DFT results

hexagonal NH4Ti(C2O4)2·2H2O in P6422 | r2SCAN+U+rVV10 | T_N: 23 K | T_ord (mean field): 36 K | T_CW: -37 K | magnon bandwidth: 18 meV | maximum spin-wave velocity: 10 km s⁻¹
hexagonal Zr3Co2CuAl3 in P-62m | DFT-r2SCAN | T_N: 474 K | T_ord (mean field): 670 K
BaMoO3 in C2221 | DFT-r2SCAN | T_N: 243 K | T_ord (mean field): 348 K | magnon bandwidth: 203 meV | maximum spin-wave velocity: 58 km s⁻¹
cubic CrF3 in Pm-3m | r2SCAN+U | T_N: 163 K | T_ord (mean field): 227 K | T_CW: -237 K | magnon bandwidth: 39 meV | maximum spin-wave velocity: 13 km s⁻¹; vs experiment: CrF3 (R-3c): Curie-Weiss temperature = -124 K; CrF3 (VF3 type, R-3c): Néel temperature = 69.8 K (canted antiferromagnet)
β-BiFeO3 in Pnma | DFT-r2SCAN | T_N: 578 K | T_ord (mean field): 794 K | T_CW: -766 K | magnon bandwidth: 91 meV | maximum spin-wave velocity: 31 km s⁻¹; vs experiment: BiFeO3 (R3c): Néel temperature = 370 °C (G-type); BiFeO3 (R3c): highest magnon energy = 72.5 meV (at 5 K, by inelastic neutron scattering, on co-aligned single crystals)
orthorhombic Rb2NiCo2S4 in Fmmm | DFT-r2SCAN | T_N: 38 K | T_ord (mean field): 165 K | T_CW: 148 K | magnon bandwidth: 150 meV | maximum spin-wave velocity: 9.5 km s⁻¹
orthorhombic Ca2Cu3O5 in Immm | DFT-r2SCAN | T_N: 168 K | T_ord (mean field): 432 K | T_CW: -261 K | magnon bandwidth: 485 meV | maximum spin-wave velocity: 170 km s⁻¹ | spin-wave velocity along the slowest direction: 16 km s⁻¹
orthorhombic Ba2Mn2O5 in Pbam | r2SCAN+U | T_N: 226 K | T_ord (mean field): 396 K | T_CW: 182 K | magnon bandwidth: 88 meV | maximum spin-wave velocity: 11 km s⁻¹ | spin-wave velocity along the slowest direction: 5.2 km s⁻¹
Ba3CrZr2O9 in C2/m | r2SCAN+U | T_N: 17 K | T_ord (mean field): 29 K | T_CW: -29 K | magnon bandwidth: 7.8 meV | maximum spin-wave velocity: 5.5 km s⁻¹ | spin-wave velocity along the slowest direction: 1.1 km s⁻¹
tetragonal Ra2CuWO6 in I4/mmm | r2SCAN+U | T_N: 41 K | T_ord (mean field): 87 K | T_CW: -87 K | magnon bandwidth: 45 meV | maximum spin-wave velocity: 38 km s⁻¹
monoclinic CrGeS3 in P21/m | DFT-r2SCAN | T_N: 447 K | T_ord (mean field): 674 K | T_CW: 28 K | magnon bandwidth: 165 meV | maximum spin-wave velocity: 56 km s⁻¹ | spin-wave velocity along the slowest direction: 10 km s⁻¹
IrSbXeF12 in Cc | r2SCAN+rVV10 | T_N: 4.1 K | T_ord (mean field): 10 K | T_CW: -10 K | magnon bandwidth: 2.6 meV | maximum spin-wave velocity: 1.6 km s⁻¹
Rb3Mn2Cl7 in I4/mmm | r2SCAN+U+rVV10 | T_N: 66 K | T_ord (mean field): 128 K | T_CW: -153 K | magnon bandwidth: 13 meV | maximum spin-wave velocity: 6.6 km s⁻¹; vs experiment: Néel temperature = 64.5 K (Sr3Ti2O7 type, three-dimensional ordering, approximate)
monoclinic LiSrCoF6 in P21/c | r2SCAN+U | T_N: 1.7 K | T_ord (mean field): 2.3 K | T_CW: -1.2 K | magnon bandwidth: 0.36 meV | maximum spin-wave velocity: 0.14 km s⁻¹ | spin-wave velocity along the slowest direction: 0.09 km s⁻¹
orthorhombic BaSrFe4O8 in Cmc21 | DFT-r2SCAN | T_N: 910 K | T_ord (mean field): 1560 K | T_CW: -1490 K
orthorhombic Mg14NiFeO16 in Pmmm | DFT-r2SCAN | T_N: 175 K | T_ord (mean field): 413 K | T_CW: -346 K | magnon bandwidth: 123 meV | maximum spin-wave velocity: 31 km s⁻¹ | spin-wave velocity along the slowest direction: 0.49 km s⁻¹
monoclinic Mg(VO)2(PO4)2 in P21/c | r2SCAN+U | T_N: 5.2 K | T_ord (mean field): 15 K | T_CW: -6.5 K | magnon bandwidth: 8.5 meV | maximum spin-wave velocity: 1.9 km s⁻¹ | spin-wave velocity along the slowest direction: 1.0 km s⁻¹
monoclinic NaNiO2 | r2SCAN+U | T_N: 26 K | T_ord (mean field): 40 K | T_CW: 6.3 K | magnon bandwidth: 35 meV | maximum spin-wave velocity: 4.9 km s⁻¹ | spin-wave velocity along the slowest direction: 2.1 km s⁻¹; vs experiment: Néel temperature = 20 K (from a peak in the susceptibility, on a powder), Curie-Weiss temperature = 36 K (from the magnetic susceptibility, on a powder)
trigonal BiNiIO6 in P-31c | DFT-r2SCAN | T_N: 4.6 K | T_ord (mean field): 9.0 K | T_CW: -21 K | magnon bandwidth: 3.8 meV | maximum spin-wave velocity: 2.5 km s⁻¹ | spin-wave velocity along the slowest direction: 0.53 km s⁻¹
cubic SrCr3Ti4O12 in Im-3 | r2SCAN+U | T_N: 24 K | T_ord (mean field): 29 K | T_CW: 14 K | magnon bandwidth: 5.6 meV | maximum spin-wave velocity: 0.86 km s⁻¹
tetragonal Ti6MoPd in I4/mmm | DFT-r2SCAN | T_N: 380 K | T_ord (mean field): 544 K | magnon bandwidth: 130 meV | maximum spin-wave velocity: 24 km s⁻¹
CrICl2 in C2/m | r2SCAN+U+rVV10 | T_N: 35 K | T_ord (mean field): 78 K | T_CW: 76 K | magnon bandwidth: 24 meV | maximum spin-wave velocity: 0.79 km s⁻¹ | spin-wave velocity along the slowest direction: 0.17 km s⁻¹
VPd5Zn in P4/mmm | DFT-r2SCAN | T_N: 527 K | T_ord (mean field): 661 K | magnon bandwidth: 350 meV | maximum spin-wave velocity: 110 km s⁻¹
CoPO4 in C2221 | r2SCAN+U | T_N: 56 K | T_ord (mean field): 76 K | T_CW: -76 K | magnon bandwidth: 9.9 meV | maximum spin-wave velocity: 4.9 km s⁻¹ | spin-wave velocity along the slowest direction: 3.0 km s⁻¹